tetragonal PbSr4TeSe4 in I4/m by MACE-MPA-0 (machine-learned potential) -> mean atomic volume 32.3 Å³ per atom
CrNi4 in I4/m, (101) surface, 8.7 Å film by optB88-vdW -> electronic density of states near the Fermi level (within about 0.2 eV) 1.405 states/eV per atom
Ti2CuSi2 in C2/m by DFT (r2SCAN) -> Ti 3d partial density of states at the Fermi level per eV per Ti atom 1.01, Cu 3d partial density of states at the Fermi level per eV per Cu atom 0.11, Si 3p partial density of states at the Fermi level per eV per Si atom 0.11
Mg5CdS6 in C2/m, holes by HSE06 + SOC -> peak thermoelectric power factor per relaxation time at 300 K 27 ×10¹⁰ W/(m K² s), peak thermoelectric power factor per relaxation time at 600 K 52 ×10¹⁰ W/(m K² s), peak thermoelectric power factor per relaxation time at 900 K 72 ×10¹⁰ W/(m K² s)
Sr2Rh4ZnAs3 in P-4m2 by DFT (r2SCAN) -> unscreened Drude plasma frequency ħω_p 3.58 eV, smallest principal value of unscreened ħω_p 3.41 eV, energy of the lowest plasmon mode 14.36 eV, plasmonic FOM (−Re ε/Im ε) at 633 nm 0.03, solar absorptance at zero transmittance 44 %, visible light transmittance of a 10 nm film 29 %
orthorhombic Al2FeTeO8 in Cmmm by hybrid DFT (HSE06) -> computed band-gap energy 2.94 eV
tetragonal Bi2NdO4Br in P4/mmm, for T = 600 K by DFT (r2SCAN) -> phonon thermal conductivity (κ_ph) 2.9 W/m·K, κ_L (isotopically pure) 2.9 W/m·K, lattice thermal conductivity at a grain size of 100 nm 2.4 W/m·K, thermal diffusivity of the lattice 1.3 mm²/s, isochoric heat capacity Cv 2.19 MJ/(m³ K), heat-capacity-weighted anharmonic phonon linewidth as a percentage of frequency 7.0
Ni2P in P-62m by RPBE -> formation energy -0.44 eV per atom [experimental value: formation enthalpy -44.17 kcal/mol (298 K)]
monoclinic MoTa2Te6 in C2/m by r2SCAN+D4 -> crystal density 8.40 g cm⁻³, formation energy ΔE_cp relative to the most competing phases 17 meV atom⁻¹, density of states at the Fermi level 0.27 per eV per atom
β-HgS in F-43m, -3.6% uniaxial strain along [111] by rSCAN -> mean atomic volume 25.9 Å³ per atom [experimental value: unstrained HgS (F-43m): volume 25.05 Å³/atom (diffraction)]
orthorhombic PuCr2CuO8 in Cmmm by r2SCAN+U -> density of electronic states at ε_F 0.36 per eV per atom
HfS2(0001)/PbSe(100) interface by r2SCAN+rVV10 with HSE06 band edges -> E_v(HfS2) - E_v(PbSe) -1.69 eV